* Ni3MnFe2O8 in R-3m: r2SCAN+U density 5.48 g/cm³, energy above competing phases 1 meV/atom
* RhCu in P-3m1: PET-MAD-S 1.6 (machine-learned potential) lowest optical phonon at the zone centre (negative if imaginary) 86.58 cm⁻¹
* H|Ge1Si2|H at +1.5% strain with 12.5×10¹² electrons per cm²: LDA (rigid bands) Stark shift of the gap 68 meV, gate voltage 1.43 V, capacitance-equivalent thickness 1.71 nm
* Sn4Al3Pt3 in Im-3m: DFT-PBE volume 20.5 Å³ per atom
* GeSi3O8 in Pmmm: vdW-DF-cx mean electron effective mass 0.43 electron masses
* Mn2AgTlTe4 in I-4: r2SCAN+rVV10 largest atomic moment 4.30 μB, magnetisation 0.00 T, lead of parallel spins over the best other order -64.3 meV per magnetic atom
* Cu2InSb in P-6m2: DFT-PBEsol lowest optical phonon at the zone centre (negative if imaginary) 111.7 cm⁻¹, resistivity from phonons at 300 K (in the basal plane) 6.240 μΩ cm, resistivity from phonons at 300 K (along c) 9.845 μΩ cm, electron-phonon coupling constant λ 0.297, electrons' mean free path at 300 K 16.68 nm
* BaB2O4 in Aea2: DFT-r2SCAN volume 14.1 Å³ per atom [lab value: BaB2O4 (R3c): volume = 13.75 Å³/atom (98 K, diffraction)]
* hexagonal TaB2, shear strain of +5.4% between the [1-100] and [0001] directions: MACE-MPA-0 (machine-learned potential) lowest optical phonon at the zone centre (negative if imaginary) 311.2 cm⁻¹
* Au2Li in Immm: DFT-r2SCAN computed band gap 0.00 eV
* Ni2BaS2 in I4/mmm: DFT-PBE density 5.85 g/cm³, energy above competing phases 149 meV/atom, cohesive energy 4.39 eV/atom, states at Fermi level 1.03 per eV per atom
* MoBa3O6 in I4/m: DFT-r2SCAN net magnetic moment 0.00 μB per atom